DFT results

compound	symmetry	case	lab value	functional	remark	result
Bi1 Cs1 F6	R$\bar{3}$	interstitial H	-	r2SCAN with HSE06 band edges	-	zero phonon line (hole capture at charge 0) 3.58 eV; relaxation energy (hole capture at charge 0) 1.36 eV; mean phonon energy (hole capture at charge 0) 62 meV; classical barrier to nonradiative capture (hole capture at charge 0) 0.90 eV; emission peak if radiative (hole capture at charge 0) 2.22 eV; emission width at 300 K (hole capture at charge 0) 0.75 eV
half-Heusler HfRhBi	-	-	-	DD-PBE0	-	calculated band gap 0.5 eV
Ba1 In2 Se4	I422	T/K = 300	-	r2SCAN+rVV10	-	frequency below which heat is carried in 100 nm grains (50%) 43 cm-1; frequency below which heat is carried in 100 nm grains (90%) 95 cm-1
La2W3O12	C2/c	at 600 K	-	r2SCAN meta-GGA	-	cubic forces at classical thermal displacements percent of harmonic 20; four phonon percent of heat carrying phonons scattering 20; tunnelling percent of conductivity 44
Ti8C4O3	C2/m	-	-	r2SCAN meta-GGA	-	reflectance (450 nm) 39 %; reflectance (550 nm) 50 %; reflectance (633 nm) 55 %; reflectance (650 nm) 56 %
cubic perovskite SrNbO3	Pm-3m	-	-	r2SCAN meta-GGA	-	calculated band gap 0.0 eV
Au1 Li3 Na2 O4	C2/m	-	-	r2SCAN meta-GGA	-	distance to the next valence band 0.17 eV
Cu5 Sr1	F$\bar{4}$3m	-	-	r2SCAN meta-GGA	-	states at the Fermi level 0.53 per eV per atom
C$_{14}$H$_{10}$N$_4$	P2$_1$/c	-	-	r2SCAN+rVV10	-	electron mass (along b) 1.3 m_e; electron mass (at 7° from c) 1.4 m_e; electron mass (at 7° from the normal to the bc plane) 4.6 m_e
As5 Ga6 N1	P31m	-	-	DFT (PBEsol)	-	bulk modulus 80 GPa
Al1 As1	-	-	smallest direct gap 2.9 eV (zinc blende, photoresponse of surface barrier contact), band gap 2.17 eV (300 K, indirect)	HSE06 hybrid DFT	-	calculated least direct gap 2.93 eV; calculated band gap with spin-orbit coupling 1.98 eV
ZnSiN2	R3m	-	-	DFT-LDA	doubtful: it includes the strain energy of another functional's geometry	energy of formation -0.8 eV/atom
Hf1 O6 Pd1 Sr2	P2$_1$/c	-	-	r2SCAN meta-GGA	-	distance to the next valence band 0.00 eV
I3 Se1	C2/m	-	-	HSE06 hybrid DFT	-	calculated least direct gap 2.11 eV
Pd4Ag2Au3	C2/m	-	-	r2SCAN meta-GGA	-	elastic constant (C46) -0.3 GPa
Fe1 Ge1 Ru1 V1	F$\bar{4}$3m	-	-	r2SCAN meta-GGA	-	mean Bader basin volume (V) 9.5 Å³; mean Bader basin volume (Fe) 11.5 Å³; mean Bader basin volume (Ru) 16.6 Å³; mean Bader basin volume (Ge) 13.8 Å³